- CdCN3H6Br3 (C2/c, no. 15): r2SCAN+rVV10 Cd 4d orbital occupancy per atom 10, occupied Cd 4d band center relative to the valence band maximum -6.97 eV, C 2p orbital occupancy per atom 1.8, occupied C 2p band center relative to the valence band maximum -6.50 eV, N 2p orbital occupancy per atom 4.2, occupied N 2p band center relative to the valence band maximum -5.39 eV
- Sn2La2O7 pyrochlore: r2SCAN meta-GGA formation energy per atom -2.81 eV atom⁻¹ [lab value: formation enthalpy = -3091 kJ/mol (drop solution calorimetry with the oxides' enthalpies)]
- BaCoZnGa2 (P4/mmm): r2SCAN meta-GGA shear modulus 44.1 GPa, Young's modulus E 109 GPa, Poisson's ratio ν 0.23, ρ_calc 6.43 g/cm³, hydrostatic bulk modulus 67.3 GPa, universal elastic anisotropy (A_U) 1.3
- copper diselenide (010) (Pnnm)/diiron boride (001) (I4/mcm): r2SCAN+rVV10 interface separation energy 2.18 J/m², shortest interfacial contact distance 2.02 Å, work function difference (CuSe2 minus Fe2B) -0.04 eV
- MgCdSn2P4 (I-4): DD-r2SCANH with spin-orbit coupling DD-r²SCANH direct–fundamental gap difference E_g,dir − E_g 0.00 eV
- Zn4S3Te (Cm, no. 8), As-on-S substitution (As_S) (site 5 of 6), 1 out of 12: HSE06 hybrid DFT (remark: doubtful: the k-mesh, or the interpolation on it, may be too coarse) calculated maximum gap around the Fermi energy 1.332 eV, cell spin magnetic moment 0.000 μ_B, largest single-site spin moment (m_max) 0.000 μ_B
- Rh6NbTa (P4/mmm, no. 123): AM05 electronic DOS in a window of about ±0.2 eV centered on the Fermi energy 0.531 states/eV per atom
- GdPoCl (P4/nmm): r2SCAN+rVV10 electron effective mass in the ab plane 0.43 m0, electron effective mass along c 1.2 m0